First-principles data

r²SCAN+U gives Al1 Mn1 O4 [I4_1md] an atomic volume of 9.1 Å3/atom. PET-OMat-S (machine-learned potential) gives Be4IrAl [F-43m] an atomic volume of 9.5 Å3/atom. r²SCAN predicts that Mg1 N5 O2 P3 Sr1 [P2_1/c] has a highest longitudinal-optic (LO) polar mode frequency of 1234 1/cm. rev-vdW-DF2 predicts that calcium astatide (CaAt2) [P-3m1] (+3% (0001) biaxial strain, out-of-plane dimension fixed) has a me* of 0.21 m₀. r²SCAN+rVV10 with HSE06 band edges predicts that the Pnma YScO3(110)/Fdd2 PdF4(100) interface has a valence band discontinuity ΔEv (positive if higher in the film) of 1.30 eV and a conduction band discontinuity ΔEc (positive if higher in the film) of 4.65 eV. PBEsol gives Co4 Si1 [I4/m] (non-spin-polarized) a density of states within about 0.4 eV of the Fermi energy of 1.544 states/eV per atom and an E − E(FM start) of 15.05 meV per Co atom. r²SCAN+U predicts that MnTaMoO6 [P42nm] has an average frequency weighted by the Mn partial VDOS of 198 1/cm, an average frequency weighted by the Ta partial VDOS of 157 1/cm, an average frequency weighted by the Mo partial VDOS of 248 1/cm and an average frequency weighted by the O partial VDOS of 436 1/cm. HSE06 predicts that Gd2PbAt2 [P-3m1] has a computed electronic band gap of 0.33 eV. r²SCAN predicts that K3 Nb2 O9 Os1 [P-3m1] has a net magnetization μ₀M with unconstrained spin directions of 0.00 T and a net magnetisation per magnetic atom with non-collinear spins allowed of 0.00 Bohr magnetons. r²SCAN predicts that barium oxalate (BaC2O4) [P-1] has an energy above the ground-state hull of 77 meV/atom, a cohesive energy of the solid of 6.06 eV/atom and a density of 3.92 g cm⁻³. r²SCAN+rVV10 predicts that Bi2 K2 Rb2 Zn1 [R-3m] has an average QTAIM charge of Rb of 0.72 e, an average QTAIM charge of K of 0.75 e, an average QTAIM charge of Zn of -0.15 e and an average QTAIM charge of Bi of -1.39 e. r²SCAN gives Hf3 N2 O3 [Cm] a Frohlich constant for electrons of 2.45, an electron polaron binding energy of 206 meV, a hole Fröhlich coupling constant of 2.98, a hole polaron binding energy of 253 meV and an average energy of the polar longitudinal-optic modes of 83 meV. SOGGA11 gives RbICl2 [P63/mmc] a me* of 0.89 m₀. r²SCAN gives Al5 Ca2 Pd3 [Ibam] a Vzz at the Ca nucleus of 1.52 ×10²¹ V/m², a quadrupole asymmetry parameter for calcium of 0.14, a magnitude of the Ca quadrupole coupling constant of 1.50 MHz and a highest pure quadrupole resonance frequency of calcium of 0.321 MHz. HSE06 + SOC predicts that C2 Cs2 Pt1 [P-3m1] has a S_undoped(900 K) with DOS scattering of -539 uV/K. r²SCAN+U+rVV10 predicts that F4 Fe1 H1 [C2/c] has a magnetic moment per atom of 0.00 μ_B/atom. r²SCAN predicts that Ge2 Mg3 Pd1 Sc3 [P-62m] has an unscreened plasma frequency of 2.43 eV, a Fermi velocity vF (rms) of 4.21 ×10⁵ m/s, a λ × ρ0 of 39.6 ×10⁻¹⁶ Ω m², a lowest plasma frequency ωp of 1.60 eV, a ħω_p (max) of 3.56 eV and a figure of merit ρλ along the optimal transport axis of 21.1 ×10⁻¹⁶ Ω m². r²SCAN+rVV10 gives La1 Rb1 Se2 [R-3m] (remark: without LO-TO splitting) a top zone-centre optical mode of 167 1/cm. r²SCAN gives Y2Ru2Al [Immm] an enthalpy of formation of -0.51 eV/atom. rMS-RPBEl gives magnesium tantalate (MgTa2O6) [Cmmm] a computed electronic band gap of 2.79 eV. In experiments on MgTa2O6 (P42/mnm), the optical gap is 4.28 eV (at an unstated temperature, from the absorption edge in transmission, on a single crystal). r²SCAN+U and HSE06 predicts that Sr8V6O19 [C2] has a second-order elastic constant C46 of -2.3 GPa. HSE06 predicts that Co1 Cr3 Li4 O8 [P2/m] has a magnitude of the largest Cr magnetic moment within atomic spheres of 2.44 Bohr magnetons. r²SCAN gives H4 N2 Te1 Zn1 [P2_1] (remark: signs depend on the cell's orientation) a nonlinear optical coefficient d16 of -6.95 pm/V, a nonlinear optical coefficient d22 of 5.99 pm/V, a nonlinear optical coefficient d23 of -1.19 pm/V and a nonlinear optical coefficient d14 of -0.25 pm/V. r²SCAN gives Au1 Ga3 Pt4 Y2 [P-4m2] a density of 12.2 g cm⁻³. HSE06 gives Np1 O12 Ta4 [I4/mmm] a computed minimum direct energy gap of 3.58 eV. r²SCAN predicts that BaRu2Xe5F22 [Fmmm] has a F 2p electron count per atom (filled states) of 5.5 and a centroid of the occupied F 2p PDOS (E_VBM = 0) of -2.87 eV. r²SCAN+rVV10 predicts that Ba3Al2As4 [Pnma] has an average frequency weighted by the Ba partial VDOS of 81 1/cm, an average frequency weighted by the Al partial VDOS of 275 1/cm and an average frequency weighted by the As partial VDOS of 141 1/cm. r²SCAN predicts that Co1 In6 Sn2 [P-62m] has a Sn 5s electron count per atom (filled states) of 1.4, a band center ε_5s − EF of occupied Sn states of -7.00 eV, a Sn 5p electron count per atom (filled states) of 2.6 and a band center ε_5p − EF of occupied Sn states of -2.99 eV. r²SCAN+rVV10 gives C11H14Cl3NO6 [P2_1] a computed minimum direct energy gap of 4.20 eV. r²SCAN predicts that Al1 Ca1 Cd1 K1 S4 [Pc] has a high-frequency dielectric constant ε∞ (r2SCAN) of 4.27. r²SCAN + SOC predicts that p-type conduction in Ga1 Li1 Mo2 O8 [P-1] (remark: The holes are so heavy that they may hop rather than move in bands, which the calculation assumes) has a maximum PF/τ at 300 K of 3.2 ×10¹⁰ W/(m K² s), a maximum PF/τ at 600 K of 5.2 ×10¹⁰ W/(m K² s) and a maximum PF/τ at 900 K of 6.2 ×10¹⁰ W/(m K² s). r²SCAN gives Hf6IrIn2 [P-62m] a Hf 5d electron count per atom (filled states) of 3.0, a band center ε_5d − EF of occupied Hf states of -1.74 eV, an Ir 5d electron count per atom (filled states) of 7.8, a band center ε_5d − EF of occupied Ir states of -3.60 eV, an In 5s electron count per atom (filled states) of 1.1 and a band center ε_5s − EF of occupied In states of -6.04 eV.